Calculations on rubidium nickel tribromide (10-10) (P63/mmc) (film thickness 6.3 Å) with DFT (PBEsol) (remark: not the ground state) yield a maximum spin magnetic moment on a single atom of 1.372 μB.
With DFT (r2SCAN), we obtain for a (0001) film of Co2Se3 (about 10 Å thick, with Mn for the outermost Co) (remark: doubtful: a label or description may not fit the structure that was computed) a maximum spin magnetic moment on a single atom of 3.296 μB.
Calculations on Ba2ScFeO6 (P4/mmm) (spins up-up-down) with BEEF-vdW yield a maximum spin magnetic moment on a single atom of 2.537 μB.
With DFT (PBEsol), we obtain for BaAl2V2O8 (P-3) a maximum spin magnetic moment on a single atom of 0.914 μB.
Calculations on VMoSe4 (P-6m2) with BEEF-vdW yield a maximum spin magnetic moment on a single atom of 1.017 μB.
With DFT (PBEsol), we obtain for the (001) surface of SbVO4 (P21/c) (5.2 Å film) (remark: not the ground state) a maximum spin magnetic moment on a single atom of 0.000 μB.
With PBEsol0, we obtain for Sr2MnWO6 (P21/c) (ε_biax = +1.6% in the (100) plane) (remark: not the ground state) a maximum spin magnetic moment on a single atom of 4.424 μB. Experiment gives unstrained Sr2MnWO6 (P21/c) an ordered moment of 4.54 μB (for Mn, 2.4 K, neutron powder diffraction).
With hybrid DFT (HSE06), we obtain for HoY2O4I (P4/mmm) (using the HoBi2O4I cell parameters) a maximum spin magnetic moment on a single atom of 3.933 μB.
Calculations on W3VS6Se2 (P3m1) with HSE03 yield a maximum spin magnetic moment on a single atom of 1.022 μB.
With MS-PBEl, we obtain for Rb2OsF2Br4 (C2/m) a maximum spin magnetic moment on a single atom of 1.610 μB.
Calculations on N_O (2-fold site) in NaInGe2O6 (C2/c) (1 out of 24) with DFT (r2SCAN) (remark: doubtful: two programs disagree under PBEsol) yield a maximum spin magnetic moment on a single atom of 0.672 μB.
Calculations on Sr4FeSbO8 (Cmmm) with DFT (PBEsol) (remark: not the ground state) yield a maximum spin magnetic moment on a single atom of 3.843 μB.
With DFT (r2SCAN), we obtain for C14H14NiO16 (P-1) a maximum spin magnetic moment on a single atom of 1.702 μB.
With DFT (PBEsol), we obtain for Na2FeGeS4 (C2) (spins 120° spiral) a maximum spin magnetic moment on a single atom of 3.122 μB and an energy difference E − E(ferromagnetic start) of 2.774 meV per Fe atom.
With GAM, we obtain for cobalt(II) hexafluoroantimonate (P-1) a maximum spin magnetic moment on a single atom of 2.730 μB.
Calculations on MnAgIn2SeS3 (Cm) with hybrid DFT (HSE06) yield a maximum spin magnetic moment on a single atom of 4.339 μB.